Calculated properties

According to DFT-HSE06, La7HgBr12 [#148] has a calculated min. direct gap of 0.18 eV and a calculated Eg^SOC of 0.13 eV.
At the DFT-r2SCAN level, BiTiSbO6 [#149] shows a calculated min. direct gap of 2.21 eV and a calculated Eg^SOC of 2.08 eV.
According to DFT-HSE06, BiS2 [#12] has a calculated min. direct gap of 1.73 eV.
According to DFT-HSE06, MnAu2(CN)8·8H2O [P-1] has a calculated min. direct gap of 3.59 eV and a calculated Eg^SOC of 3.58 eV.
According to DFT-HSE06, CaHfN2 [#141] has a calculated min. direct gap of 1.07 eV and a calculated Eg^SOC of 1.02 eV.
At the r2SCAN+rVV10 level, HfP2S8 [C2/m] shows a calculated min. direct gap of 1.09 eV and a calculated Eg^SOC of 1.01 eV.
At the DFT-HSE06 level, HfSiO4 [#141] shows a calculated min. direct gap of 7.61 eV, a D_calc of 6.94 g cm⁻³ and an energy relative to the most stable decomposition products of -22 meV atom⁻¹. As measured, it has a density of 7 g/cm³ (hafnon, zircon type).
According to G0W0 from r2SCAN, demicheleite-(I) (BiSI) [#62] (on the r2SCAN+rVV10 structure) has a calculated min. direct gap of 2.70 eV. Measurements on it find a smallest direct gap of 1.63 eV (room-temperature photoluminescence peak).
At the DFT-HSE06 level, MnCrGeF6 [#9] shows a calculated min. direct gap of 4.51 eV.
At the r2SCAN+rVV10 level, Ag3OsCl8 [#21] shows a calculated min. direct gap of 0.12 eV and a calculated Eg^SOC of 0.07 eV.
According to DFT-HSE06, CuSiAsS [#160] has a calculated min. direct gap of 1.32 eV and a calculated Eg^SOC of 0.98 eV.
According to DFT-r2SCAN, BaCl2·2H2O [#14] has a calculated min. direct gap of 6.10 eV.
At the DFT-r2SCAN level, RbAg3SeS [#12] shows a calculated min. direct gap of 0.43 eV.
According to DFT-HSE06, Sr4As2O [#11] has a calculated min. direct gap of 0.85 eV and a calculated Eg^SOC of 0.83 eV.
At the DFT-HSE06 level, CsIn2Br3 [#26] shows a calculated min. direct gap of 2.27 eV and a calculated Eg^SOC of 1.91 eV.
At the r2SCAN+rVV10 level, Pu2BrCl8 [P-1] shows a calculated min. direct gap of 0.74 eV.
According to DFT-HSE06, Cu2ZnTiO4 [#10] has a calculated min. direct gap of 2.31 eV.
At the DFT-HSE06 level, CsICl2 [#166] shows a calculated min. direct gap of 3.63 eV.
At the DFT-HSE06 level, C2H3O7PU [#14] shows a calculated min. direct gap of 4.29 eV, a calculated Eg^SOC of 4.12 eV and a calculated lowest direct energy gap with spin–orbit effects of 4.13 eV.
According to DFT-HSE06, TlGdCu2F8 [#97] has a calculated min. direct gap of 3.82 eV and a calculated Eg^SOC of 3.79 eV.
According to DFT-r2SCAN, Zn2Be3Si5N10 [#24] has a calculated min. direct gap of 3.84 eV.
According to r2SCAN+U, Fe3O4 [#74] has a calculated min. direct gap of 0.58 eV.
According to HSE06+D3, ZnGa2SiSb4 [#121] has a calculated min. direct gap of 1.29 eV, a calculated Eg^SOC of 0.87 eV, a D_calc of 5.54 g cm⁻³ and an energy relative to the most stable decomposition products of 32 meV atom⁻¹.
At the DFT-HSE06 level, YZr4O3N3I4 [#25] shows a calculated min. direct gap of 2.17 eV and a calculated Eg^SOC of 1.75 eV.
At the DFT-HSE06 level, NaBaAlS3 [#62] shows a calculated min. direct gap of 3.65 eV and a calculated Eg^SOC of 3.65 eV.
At the DFT-HSE06 level, Ca2OsIO6 [#12] shows a calculated min. direct gap of 1.22 eV.
At the DFT-HSE06 level, Nd2Ge2O7 [#227] (remark: 4f levels left out) shows a calculated min. direct gap of 4.53 eV and a calculated Eg^SOC of 4.32 eV.
According to DFT-HSE06, C8H10ClNO3 [#2] has a calculated min. direct gap of 3.78 eV and a calculated Eg^SOC of 3.74 eV.
According to r2SCAN+U, BiMgCrO5 [#14] has a calculated min. direct gap of 0.35 eV and a calculated Eg^SOC of 0.30 eV.
According to DFT-HSE06, Ca2ZrWO6 [P21/c] has a calculated min. direct gap of 1.52 eV.
At the DFT-HSE06 level, SrB2Se6 [#36] shows a calculated min. direct gap of 2.79 eV and a calculated Eg^SOC of 2.65 eV.
According to DFT-HSE06, Cs6PtSb2 [#166] has a calculated min. direct gap of 0.58 eV, a calculated Eg^SOC of 0.18 eV and a calculated lowest direct energy gap with spin–orbit effects of 0.37 eV.